Simulation summary

Crystal	Symmetry	Case	Theory	Remark	Average volume per atom [Å³/atom]	experiment
Ni2TiAl	Fm-3m	-	PET-OMat (a learned potential that was trained on PBE), at its own relaxed structure and not DFT's	-	13	-
Mg2Zn3STe4	R3m, no. 160	under biaxial strain of +1.5% in the (11-20) plane	MACE-MPA-0+D3(BJ) (machine-learned potential)	-	29	-
SrPd2Bi2	P21/m, no. 11	-	r2SCAN+rVV10	-	25	-
(H3O)UO2(HSeO3)(SeO4)	P21/c, no. 14	-	r2SCAN+rVV10	-	12	-
NiV9O15	P-1, no. 2	-	r2SCAN+U	-	10	-
Nb2BN	Cmcm, no. 63	-	r²SCAN	-	11	-
InB2	P6/mmm, no. 191	-	DFT-LDA	-	11	-
inverse spinel copper(II) gallate	Imma, no. 74	-	r²SCAN	-	10	-
Ta4C3SCl	P3m1, no. 156	-	r²SCAN	-	14	-
Ni4Ag	I4/m, no. 87	-	r²SCAN	-	12	-
Li7W5O16	Cm, no. 8	-	r²SCAN	-	10	-
La5Ru3Zn2	I213, no. 199	-	r²SCAN	-	24	-
Ga4AlP4Sb	Imm2	-2% biaxial strain in the (001) plane	HSE	-	21	-
Ba2UO4	Pbam	-	r2SCAN+U	-	19	-
Na2AuF6	P21/c	-	r²SCAN	-	14	-
CuGaSiTe4	I-4, no. 82	-	GGA-PBEsol	-	28	-
InGaSeS2	Cmc21, no. 36	-	r2SCAN+rVV10	-	23	-
vanadium monoxide	Fm-3m, no. 225	-	r²SCAN	-	10	volume = 8.74 Å³/atom (diffraction)
Hf2ZrGa	P4/mmm	-	r²SCAN	-	20	-
zinc-blende beryllia	-	-	DFT-LDA	-	7	BeO (P63mc): volume = 6.90 Å³/atom (diffraction)
MgCu9Sb2	R-3m	-	r²SCAN	-	15	-
Pd2MnGa	Fm-3m, no. 225	at 5 GPa	optB86b-vdW	-	14	-
Ti4GaSbN2	P-6m2, no. 187	-	r²SCAN	-	14	-
titanium mononitride	P63/mmc, no. 194	input structure: wurtzite (B4)	GFN1-xTB (tight binding)	doubtful: it relaxed to a cell whose proportions differ from the given one's by over 8%	10	TiN (Fm-3m): volume = 9.49 Å³/atom (diffraction)